Q: What does HSE06 give for an ordered Zr0.75Ti0.25O2(112) slab (space group I-42m) (2 O termination above O, from the bulk band edges)?
A: The surface ionization energy is 8.26 eV.

Q: What does HSE06 give for the (100) surface of InGa2AsSb2 (space group Imm2) (8.6 Å film)?
A: The surface ionization energy is 5.13 eV.

Task: estimate the HSE06 result for the (021) surface of InGa7N8 (space group Cm) (ending in InGa3N4 over N, from the bulk band edges).
Answer: surface ionization energy 5.91 eV

Task: estimate the PBEsol result for a HfSi2C3(100) slab (space group Imm2) (thickness t = 6.4 Å).
Answer: surface ionization energy 4.47 eV

Task: estimate the r2SCAN+rVV10 result for a HfS3(001) slab (space group P21/m).
Answer: surface ionization energy 6.24 eV

Q: What does r2SCAN+rVV10 give for a Sc2CF2(0001) slab (space group R-3m) (F termination above Sc, from the bulk band edges)?
A: The surface ionization energy is 4.98 eV.

Task: estimate the r2SCAN+U result for a BaNiO2(010) slab (space group Cmcm) (spin-unpolarized).
Answer: surface ionization energy 2.13 eV

Task: estimate the r2SCAN+U result for a Mn2MoO5(001) slab (space group I41/amd).
Answer: surface ionization energy 5.52 eV

Q: What does r²SCAN give for a Ti(AsO4)F(111) slab (space group C2/c) (O termination above F and AsO, from the bulk band edges)?
A: The surface ionization energy is 9.74 eV.

Task: estimate the r²SCAN result for the (100) surface of TbAgTe2 (space group P-421m) (3.5 Å film) (remark: not the ground state).
Answer: surface ionization energy 5.22 eV

Q: What does r2SCAN+rVV10 give for an Al2Si2O7(11-1) slab (space group C2/c)?
A: The surface ionization energy is 8.34 eV.

Task: estimate the r²SCAN result for a Sr3Sn2O7(100) slab (space group I4/mmm) (Sr3Sn2O7 termination above Sr3Sn2O7, from the bulk band edges).
Answer: surface ionization energy 4.96 eV

Q: What does PBEsol give for a CaCO3(001) slab (space group P-1) (thickness t = 12.5 Å)?
A: The surface ionization energy is 6.02 eV.

Task: estimate the TASK result for a 2D form of Hf2ZrTiSe8.
Answer: ionization potential 5.92 eV

Q: What does HSE06 give for a Bi12GeO20(100) slab (space group I23) (half a plane of O termination above 2 O, from the bulk band edges)?
A: The surface ionization energy is 5.43 eV.

Task: estimate the N12-SX result for the (110) surface of Zn2SeTe (space group I-42d) (6.2 Å film).
Answer: surface ionization energy 5.78 eV

Task: estimate the HSE06 result for the (101) surface of Zn2GeSiP4 (space group I-4) (ending in Zn over P and Ge, from the bulk band edges).
Answer: surface ionization energy 5.08 eV

Q: What does r2SCAN+rVV10 give for a luzonite-type In0.25Ga0.75As(100) slab (half a plane of Ga termination above 2 As, from the bulk band edges)?
A: The surface ionization energy is 4.88 eV.

Task: estimate the HSE06 result for the (100) surface of Zn2Ge3O8 (space group P4332) (ending in half a plane of Zn over Ge3O8, 2 Zn, Ge3O8, 2 Zn, Ge3O8, 2 Zn and Ge3O8, from the bulk band edges).
Answer: surface ionization energy 8.37 eV

Q: What does HSE06 give for a VF5(100) slab (space group Pnma) (2 F (out of VF2) termination above half a plane of F, half a plane of F, V, V (out of VF2), F, 3 F, 3 F, F, VF2, V and 4 F, from the bulk band edges)?
A: The surface ionization energy is 11.62 eV.

Q: What does r²SCAN give for an AgCuHgSiS4(001) slab (space group I-4) (Ag (out of AgCu) termination above 2 S, from the bulk band edges)?
A: The surface ionization energy is 4.91 eV.

Task: estimate the HSE06 result for a WS2(0001) slab (space group P-6m2) (S termination above W, S, S, W, S and S, from the bulk band edges).
Answer: surface ionization energy 5.53 eV
As measured, WS2 (R3m) has a surface ionisation energy of 5.74 eV (film, 1 layer).

Task: estimate the r²SCAN result for a cubic perovskite SrZrO3(210) slab (ZrO2 termination above SrO, from the bulk band edges).
Answer: surface ionization energy 5.46 eV

Task: estimate the HSE06 result for an ordered AlP0.4Sb0.6(100) slab (space group I-4m2) (thickness t = 6.2 Å).
Answer: surface ionization energy 5.16 eV